At the r2SCAN+rVV10 with HSE06 band edges level, the Cd_Zn defect in ZnCd3Se4 (P-43m) (optimal growth conditions for forming the defect) shows an energy of defect formation with the Fermi level at the gap centre of -0.03 eV.
According to r²SCAN, AgMoBaP3 (P-1) has a formation energy of -0.7 eV atom⁻¹.
At the r2SCAN+rVV10 level, the AlGa2AsSe3(310) surface (Cm) shows a surface energy per unit area of 0.7 J m-2.
According to r2SCAN+rVV10 with HSE06 band edges, Ba2MgWO6 (100) on a Si (100) substrate has a valence band offset ΔEv (positive if lower in Si) of -3.04 eV and a conduction band offset ΔEc (positive if lower in Si) of 0.14 eV.
According to r2SCAN with HSE06 band edges, the V_Sr defect in monoclinic strontium metaniobate has a (3+/4+) level relative to the valence band maximum of 0.32 eV, a (3+/4+) level's depth below the conduction band minimum of 4.21 eV, a (2+/3+) level relative to the valence band maximum of 1.06 eV, a (2+/3+) level's depth below the conduction band minimum of 3.48 eV, a (+/2+) level relative to the valence band maximum of 1.24 eV and a (+/2+) level's depth below the conduction band minimum of 3.29 eV.
According to HSE06, frankdicksonite (barium fluoride) has a volume per atom of 20 Å³/atom. In the lab, BaF2 (Fm-3m) shows a volume of 19.86 Å³/atom (diffraction).
According to r2SCAN+SOC, hole transport in Cd4MgO5 (I-4) (remark: The undoped crystal's own electrons and holes change the coefficient by 10 μV/K or more up to 10¹⁸ per cm³ at 600 K and up to 10¹⁹ at 900 K, and the second set's often at heavier doping and lower temperature too. Those values, of which some even have their sign reversed, hang on the gap, and on giving electrons and holes the same relaxation time. r2SCAN usually makes a gap too narrow. HSE06 gives these bands a gap of 1.62 eV) has a (S²σ/τ)_max at T = 300 K of 20 ×10¹⁰ W/(m K² s), a (S²σ/τ)_max at T = 600 K of 41 ×10¹⁰ W/(m K² s) and a (S²σ/τ)_max at T = 900 K of 50 ×10¹⁰ W/(m K² s).
According to r²SCAN, cubic Ba2BiTaO6 (Fm-3m) (at 10 GPa) has a calculated E_gap of 2.8 eV. As measured, Ba2BiTaO6 (R-3) has a band gap of 3.2 eV (film, 40 nm, optical absorption).
According to isotropic Eliashberg theory in r2SCAN, Ga10CoLa3 (Immm) (spin-orbit: if heavy) has a r2SCAN superconducting transition temperature from isotropic Eliashberg theory including any spin-orbit correction of 0.0 K.
At the HSE06 level, alpha-zinc phosphide (P4_2/nmc) ((001) in-plane biaxial strain of -3%, no out-of-plane cell relaxation) shows a calculated minimum vertical band gap of 1.091 eV, a total energy per atom referenced to zero strain of 19.90 meV atom⁻¹ and a mean in-plane stress σ∥ (positive = tensile) of -5.683 GPa. Experiment gives unstrained Zn3P2 (P42/nmc) a band gap of 1.5 eV (300 K, direct).
According to derived from the RPA on formation and cohesion (on r2SCAN's orbitals), SnAu2SrS4 (I222) has a RPA formation energy per S atom of -1.59 eV.
At the r2SCAN+rVV10 level, a Mo (111)/TaNi2 (110) stack shows a work of interfacial separation of 5.04 J m-2, a minimum atom–atom distance between film and substrate of 2.29 Å and an interfacial contact potential of -0.92 eV.
At the HSE06 level, Pt3TlO4 (Fm-3m) shows a calculated E_gap of 2.4 eV.
At the AMSET without the carriers' screening of phonons (r2SCAN's bands fitted to HSE06's, with spin-orbit coupling) level, ScAgTe2 (R3m) (temperature: 900, bands: hse06, carriers: electrons, doping: 19) shows an electron mobility at 900 K (AMSET) of 13 cm²/(V s), a second-best-axis μn at 900 K computed with AMSET of 16 cm²/(V s), a Fröhlich scattering fraction for electrons in the impurity-free crystal at 900 K of 94 %, a 1/τ_POP (electrons, pure crystal, 900 K) of 193.9 per ps, an AMSET-calculated mobility at 900 K for an electron concentration of 10¹⁹ cm⁻³ of 12 cm²/(V s) and an electrical conductivity at an electron concentration of 10¹⁹ cm⁻³ and 900 K (AMSET) of 21 S/cm.
At the r2SCAN+rVV10 level, WBa2S5 (I4mm) shows a valence-band hole effective mass within the ab plane of 0.61 m0 and an effective hole mass along the crystallographic c axis of 3.4 m0.
According to HSE06, the F_O–Y_Hf pair in ferroelectric orthorhombic hafnia has a binding energy for Fermi energy at mid-gap (> 0 is attractive) of 0.43 eV and a binding energy for neutral pair from neutral constituents (> 0 is attractive) of 5.49 eV.